Simulation summary

Crystal, Symmetry, Case, Theory, Remark, Calculated band gap [eV], experimental value
chalcopyrite ZnGeSb2, I-42d, -, HSEsol, -, 0.62, -
Pd2C, I4/mcm, -, mBEEF, doubtful, 0.00, -
BaZrTe3, Pnma, -, r2SCAN+rVV10, -, 0.16, -
B1 NaBr, -, based on the r²SCAN-rVV10 crystal structure, HSE06 with spin-orbit coupling, -, 5.31, band gap 7.1 eV
CaMgZn2Al, I-4m2, -, DFT-r2SCAN, -, 0.00, -
MnPdNi4, F-43m, -, WC, -, 0.00, -
Y4Ni2SnGe4, C2/m, -, DFT-HSE06, -, 0.00, -
Ti6Si2BC, C2/m, -, vdW-DF-cx, -, 0.00, -
LaAg2GeSi, I4mm, -1.2% equibiaxial strain in (001), TPSS, -, 0.00, -
Sr2CuInO3S, P4/nmm, -0.8% equibiaxial strain in (001), DFT-r2SCAN, -, 1.22, "unstrained Sr2CuInO3S (P4/nmm): band gap 2.29 eV (powder, diffuse reflectance)"
TiRh2Sn, Fmmm, -, DFT-r2SCAN, -, 0.00, -
Na3Cu2AuC6, C2/m, -, DFT-PBEsol, -, 0.87, -
K3ErSi3O8(OH)2, Pnma, -, DFT-r2SCAN, 4f levels left out, 5.49, -
SrNiH6, R-3m, "(11-20) facet, d_slab = 11.6 Å", HSEsol+SOC, -, 2.76, -
Ca2ZrVO6, C2/m, -, DFT-HSE06, -, 2.58, -
rhombohedral As, -, +2.4% equibiaxial strain in (0001), B3PW91, -, 0.00, unstrained As (Cmce): band gap 0.29 eV (quoted from a scanning tunnelling study)
TiMnSb, P4/nmm, -, DFT-r2SCAN, -, 0.00, -
TiNb2Ta2N5, P3m1, in the TiNb2Mo2N5 lattice, DFT-HSE06, -, 0.00, -
Hf2ZrIr6Pt3, C2/m, -1.5% equibiaxial strain in (001), HSEsol, -, 0.00, -
K2RaAm2O7, I4/mmm, -, DFT-HSE06, -, 2.86, -
LiCeSnCl6, P-31c, -, DFT-HSE06, -, 4.21, -
Cu2ZrTeSe2, C2/m, -, DFT-r2SCAN, -, 0.24, -
CaSn3Se4, Cmmm, -, DFT-HSE06, -, 0.00, -
Sr5NiPd3Zn, Cmc2_1, -, DFT-r2SCAN, -, 0.00, -
LaWN3, Pmc2_1, -, DD-r2SCANH, -, 1.19, LaWN3 (R3c): band gap 1.2 eV (powder)
Tl3Cr2O8, R-3m, -, DFT-HSE06, -, 0.76, -
Na2UHfSe4, P2/m, -, DFT-HSE06, -, 0.00, -
YAlH6, R-3m, -, DFT-r2SCAN, -, 2.57, -
TiF3, Cmmm, -, DFT-HSE06, -, 2.61, -
zinc-blende BAs, -, at 12 gigapascals, DSH, -, 1.85, BAs (F-43m) at ambient pressure: band gap 1.8 eV (approximate value)
ordered GeSe0.75Te0.25, Pm, -, ωB97X, -, 4.47, -
La4Y3ScS8, R-3m, -, DFT-HSE06, -, 0.00, -